formula  space group  case  method  remark  result  experiment
orthorhombic Cs2AlBS4  Fddd, #70  -  r²SCAN+rVV10  -  5p-projected electron count per Cs site in the occupied bands 6.0; centroid of the occupied Cs 5p PDOS (E_VBM = 0) -7.98 eV; 3p-projected electron count per Al site in the occupied bands 1.6; 2p-projected electron count per B site in the occupied bands 2.2; 3p-projected electron count per S site in the occupied bands 4.8; centroid of the occupied S 3p PDOS (E_VBM = 0) -2.12 eV  -
monoclinic Hf2Ti4NiSb  Pm, #6  ε_biax = +0.8% in the (100) plane  CHGNet 0.3.0 (machine-learned potential)  -  V/N 18 Å3/atom  -
K2CuGeBr5  Cmc21  -  r²SCAN+rVV10 shifted to the HSE06 gap  -  calculated absorption threshold measured from the band-gap energy 0.90 eV; optical absorption edge at 10 μm⁻¹ (direct transitions only) 4.33 eV; absorption coefficient at 589 nm from direct transitions 0.00 per μm; maximum theoretical PV efficiency for a 0.5-micrometer-thick absorber (direct absorption only) 3.3 %  -
tetragonal La3Cu (110)  P4/mmm, #123  t_film = 5.1 Å  r2SCAN meta-GGA  -  work function Φ 2.7 eV  -
tetragonal Al2GaP2As  I4mm, #107  ε_biax = +1.5% in the (110) plane  MS-PBEl  doubtful: the cell may not be fully relaxed  density of states N(E) averaged over approximately EF ± 0.2 eV 0.399 states/eV per atom; strain energy 5.958 meV per atom  -
substitutional Ga on the Si site at the C49-TiSi2(131)/Si(111) interface  -  1.3×10¹⁴ atoms/cm²  r2SCAN meta-GGA  an idealized interface; this method failed its lab check  impurity energy at the interface relative to the Si interior -0.81 eV; E_interface − E_bulk(C49-TiSi2) of the dopant -0.09 eV; E_seg(from bulk Si) − E_seg(from bulk C49-TiSi2) -0.72 eV; ΔφBn, doped minus clean interface -0.01 eV  -
R-3m Bi3Se4 (0001)/Cmcm TiSi2 (021)  -  -  r²SCAN+rVV10  -  work per unit area to separate the interface into two free surfaces 0.990 J/m2; minimum interfacial distance 2.30 angstrom; Φ(Bi3Se4) − Φ(TiSi2) -0.0391 eV  -
hexagonal Ba3Mn2O3S4  P6_3, #173  -  r2SCAN meta-GGA  -  V/N 22 Å3/atom  -
hexagonal W2MoSe6  P-6m2, #187  Se_Mo defect, Δμ at the growth limit of lowest defect ΔHf  r²SCAN+rVV10 with HSE06 band edges  -  defect formation energy ΔHD,q (q = +1, EF = EV) 2.91 eV; defect formation energy ΔHD,q (q = 0, EF = EV) 3.06 eV; defect formation energy ΔHD,q (q = -1, EF = EV) 3.76 eV; defect formation energy ΔHD,q (q = -2, EF = EV) 5.03 eV  -
MgZn4S5  R3m  -  r2SCAN meta-GGA  -  me* 0.21 m_e  -
C36H36N2Si2  P-1  -  r²SCAN+rVV10  -  mean atoms-in-molecules (AIM) charge on N -1.30 e; mean atoms-in-molecules (AIM) charge on Si 2.97 e; mean atoms-in-molecules (AIM) charge on C -0.15 e  -
triclinic Na3Th(PO4)(P2O7)  P-1, #2  (001) surface plane, terminated by half a layer of O, with Na beneath, from the bulk band edges  r2SCAN meta-GGA  -  surface EA 1.7 eV  -
wurtzite magnesium selenide  P6_3mc, #186  Li_i defect, Δμ at the growth limit of lowest defect ΔHf  r²SCAN+rVV10 with HSE06 band edges  -  defect formation energy ΔHD,q (q = +1, EF = EV) -2.13 eV; defect formation energy ΔHD,q (q = 0, EF = EV) 1.49 eV  -
orthorhombic La2ZnSnSe5  Cmc2_1, #36  tin-119 Mössbauer spectra  r²SCAN+rVV10  -  Sn Mössbauer shift δ (w.r.t. CaSnO3 or SnO2) 3.92 mm/s; tin quadrupole splitting Δ 0.14 mm/s; main component Vzz of the EFG tensor at Sn -1.74 ×10²¹ V/m²; η of the EFG at Sn 0.02  -
monoclinic W2S3Te  P2/m, #10  2D sheet, 3 layers thick  rVV10  -  calculated Eg 0.7 eV  -
triclinic MgGaAlSeS2Te  P1, #1  -  rVV10  -  V/N 26 Å3/atom  -
orthorhombic In5As3Se3  Pmm2, #25  -  HSE06 + spin-orbit coupling  -  intrinsic a-axis thermopower at 600 K -415 μV K⁻¹; intrinsic a-axis thermopower at 900 K -269 μV K⁻¹; undoped thermopower at 600 K with ∇T along b -745 μV K⁻¹; undoped thermopower at 900 K with ∇T along b -508 μV K⁻¹; Seebeck tensor component Scc at 600 K without doping -666 μV K⁻¹; Seebeck tensor component Scc at 900 K without doping -455 μV K⁻¹  -
triclinic SbSeS5  P1, #1  electrons as charge carriers  r²SCAN + spin-orbit coupling  -  Seebeck coefficient α for a doping density of 1e+18/cm³ at 900 K -663 μV K⁻¹; Seebeck coefficient α for a doping density of 1e+19/cm³ at 900 K -465 μV K⁻¹; Seebeck coefficient α for a doping density of 1e+20/cm³ at 900 K -267 μV K⁻¹; Seebeck coefficient α for a doping density of 1e+21/cm³ at 900 K -74 μV K⁻¹  -
Fr2SeBr4  I4/mmm  -  r²SCAN+rVV10  -  electron density-of-states effective mass 3.8 m_e; electron effective density of states (Nc) at 300 K 1.8e+20 cm^-3; gap to the next-higher conduction band 0.64 eV; hole effective mass mh* 15 m_e; valence band DOS mass 15 m_e; NV (300 K) 1.4e+21 cm^-3  -
trigonal CdZn5Se2Te4  P3m1, #156  -  DFT (PBEsol)  -  lowest Γ-point phonon frequency excluding acoustic modes (imaginary reported as negative) 23.81 1/cm  -
FeSiO3  C2/c  (010) surface, ending in FeO2 over Fe  r²SCAN+U  -  atom-projected moment m of the Fe atoms closest to the surface 3.19 μB  -
fergusonite lanthanum niobate  C2/c, #15  -  r2SCAN meta-GGA  -  mean La on-site force constant 191 N/m; mean Nb on-site force constant 614 N/m; mean O on-site force constant 200 N/m  -
orthorhombic CsLaZnTe3  Cmcm, #63  -  r²SCAN+rVV10  -  V/N 38 Å3/atom  volume = 37.97 Å³/atom (153 K, diffraction)
LiAlTiSe4  I-4  (100) surface  r2SCAN meta-GGA  -  γ_surf 0.4 J/m2  -
cubic scandium oxide  Ia-3, #206  -  r²SCAN+rVV10  -  CB to CB+1 separation ΔE at the CBM k-point 0.56 eV; minimum VB1–VB2 splitting over states near the VBM 0.00 eV; effective hole mass mh* along the direction of smallest mass 3.54 m_e; effective hole mass mh* along the direction of largest mass 3.54 m_e; absolute VBM offset between spin channels 0.00 eV; energy separation between the highest and second-highest valence bands at the VBM k-point 0.00 eV  -
tetragonal MgMnAu4  P4/mmm, #123  -  r2SCAN meta-GGA  -  worst-axis resistivity scaling figure of merit ρ0 × λ 25.1 ×10⁻¹⁶ Ω m²  -
rhombohedral Ga7Te10 (10-10)  R32, #155  -  r²SCAN+rVV10  -  γ_surf 0.4 J/m2  -
monoclinic LaCu2As2O4Te2  C2/m, #12  -  r2SCAN meta-GGA  -  imaginary part of the dielectric constant due to interband transitions at 0.5 eV 8.4; imaginary part of the dielectric constant due to interband transitions at 0.75 eV 6.8; imaginary part of the dielectric constant due to interband transitions at 1 eV 1.4; imaginary part of the dielectric constant due to interband transitions at 1.25 eV 0.76; imaginary part of the dielectric constant due to interband transitions at 1.5 eV 1.3; imaginary part of the dielectric constant due to interband transitions at 2 eV 13  -
monoclinic C5H4MgN2O5  P2_1, #4  -  r²SCAN and r²SCAN+rVV10  signs depend on the cell's orientation  electrooptic constant r63 -1.71 pm/V; electrooptic constant r52 -1.55 pm/V; electrooptic constant r41 -1.11 pm/V; electrooptic constant r22 0.94 pm/V; electrooptic constant r43 0.67 pm/V; electrooptic constant r32 0.28 pm/V  -
orthorhombic Y2Ni9Al  Cmmm, #65  -  r2SCAN meta-GGA  -  worst-axis resistivity scaling figure of merit ρ0 × λ 16.0 ×10⁻¹⁶ Ω m²; transport spin polarization Pt 15 %  -
ZnSi2O5  P21/c  -  r2SCAN meta-GGA  -  formation energy from the elements -2.7 eV/atom  -
rhombohedral gallium fluoride  -  -  r2SCAN meta-GGA  -  G 51 GPa; Young's modulus E 110 GPa  -